Conduction electrons in In$_{2}$P$_{4}$SnZn (I$\bar{4}$2m, tetragonal) was studied in r²SCAN + spin-orbit coupling, where its maximum S²σ/τ at 300 K equals 4.0 ×10¹⁰ W/(m K² s), its maximum S²σ/τ at 600 K equals 16 ×10¹⁰ W/(m K² s) and its maximum S²σ/τ at 900 K equals 38 ×10¹⁰ W/(m K² s).
Within SevenNet-l3i5+D3(BJ) (machine-learned potential), AlGaHgSeTe$_{3}$ (P1, triclinic) is found to have a G$_{VRH}$ of 15.63 GPa, an E$_{VRH}$ of 40.30 GPa, a highest Γ-point phonon frequency of the simulation cell of 335.6 cm⁻¹, a Poisson's ratio (Voigt–Reuss–Hill average) of 0.289, an aggregate compressional wave velocity V$_{P}$ of 2.972 km s⁻¹ and a transverse sound velocity v$_{t}$ of the polycrystalline aggregate of 1.619 km s⁻¹.
Pd4Cu5 (Immm) was studied in DFT-r2SCAN, where its PDOS(E$_{F}$) of palladium 4d orbitals per eV per atom of Pd equals 0.43 and its PDOS(E$_{F}$) of copper 3d orbitals per eV per atom of Cu equals 0.13.
Within SCAN, cyclohexasulfur (S) is found to have a cell volume per atom of 24 A^3/atom. Experimentally, it has a volume of 24.10 Å³/atom (diffraction).
Within a dielectric-dependent hybrid + spin-orbit coupling, the junction between β-(Al$_{x}$Ga$_{1-x}$)$_{2}$O$_{3}$ (x = 0.25) and β-(Al$_{x}$Ga$_{1-x}$)$_{2}$O$_{3}$ (x = 0.75), coherently strained to (010)-oriented β-Al$_{0.5}$Ga$_{1.5}$O$_{3}$ (remark: this method failed a lab check: barrier for holes) is found to have a hole barrier from the first layer into the second layer of 0.192 eV.
Tb2OsAl4Si2 (I4/mmm) was studied in derived from r²SCAN, and from the RPA on the lowest face (on RPBE's orbitals, with r²SCAN's relaxation), where its Gb/γ$_{s}$ with b the interatomic spacing and γ$_{s}$ from the RPA equals 15.2.
the (100) Al$_{8}$As$_{7}$Sb surface (F$\bar{4}$3m, cubic) (top layer a half-occupied layer of Al, then 4 As and, on the other side, top layer a half-occupied layer of Al, then SbAs$_{3}$) was studied in DFT-r2SCAN, where its average surface energy equals 1.11 J/m², its energy of the lowest unoccupied surface state below the CBM equals 0.23 eV and its azimuthally averaged mean surface stress (tensile > 0) equals -0.2 N/m.
Ru-99 Mossbauer data on Ir$_{2}$La$_{6}$PtRu (R3, rhombohedral) was studied in DFT-r2SCAN, where its Ru IS vs. Ru metal equals 0.19 mm/s, its eQV_zz(Ru) equals -0.35 mm/s, its EFG tensor eigenvalue V$_{zz}$ for Ru equals -4.54 ×10²¹ V/m² and its asymmetry parameter of the electric field gradient at Ru equals 0.00.
Co$_{2}$Ga$_{2}$Mg (P4/mbm, tetragonal) was studied in DFT-r2SCAN, where its Im ε$_{inter}$ at ħω = 3 eV equals 15 and its Im ε$_{inter}$ at ħω = 5 eV equals 14.
gamma′-AlCo$_{3}$ (+1.5% biaxial strain in the (001) plane) was studied in DFT-PBEsol, where its mass density equals 7.703 g/cm^3, its mean NN distance equals 2.478 angstrom, its distance from cobalt to the closest atom in its first coordination shell equals 2.478 angstrom, its longest Co–neighbour distance in the first coordination sphere equals 2.531 angstrom and its ε$_{⊥}$ (normal to the (001) plane) equals -2.790 %.
the (11$\bar{2}$0) Mo$_{3}$NaTe$_{3}$ surface (P6$_{3}$/m, hexagonal) was studied in r²SCAN+rVV10, where its surface energy equals 0.3 J/m².
L21 AlCo$_{2}$Zr was studied in r²SCAN+DMFT at 600 K with a fixed double counting, paramagnetic, where its E$_{g}$ (DMFT, paramagnetic) equals 0.0 eV and its DMFT instantaneous local magnetic moment equals 1.407 μ_B.
CuGe$_{4}$O$_{12}$Y$_{2}$ (P$\bar{1}$, triclinic) was studied in DFT-r2SCAN, where its √⟨u_a²⟩ of Y at 298 K equals 0.087 angstrom, its rms displacement of Y along the b axis at 298 K equals 0.071 angstrom, its rms thermal displacement of Y atoms parallel to c at 298 K equals 0.083 angstrom, its √⟨u_a²⟩ of Cu at 298 K equals 0.094 angstrom, its rms displacement of Cu along the b axis at 298 K equals 0.109 angstrom and its rms thermal displacement of Cu atoms parallel to c at 298 K equals 0.090 angstrom.
As$_{4}$BIn$_{4}$Sb (R3m, rhombohedral) was studied in DFT-r2SCAN, where its mass density equals 5.585 g/cm^3, its mean NN distance equals 2.493 angstrom, its unit-cell parameter a equals 4.199 angstrom, its unit-cell parameter c equals 52.06 angstrom and its B-site bond length averaged over the 4 nearest neighbours equals 2.412 angstrom.
Within DFT-r2SCAN, Ta3Ru (Cmcm) is found to have an Im ε$_{inter}$ at ħω = 3 eV of 18 and an Im ε$_{inter}$ at ħω = 5 eV of 14.
Within DFT-r2SCAN, a single Ir ↔ Si site swap in Ir$_{3}$Si$_{5}$Y$_{2}$ (Ibam, orthorhombic) (charge: 0) is found to have an energy cost of swapping two nearby atoms of 1.66 eV.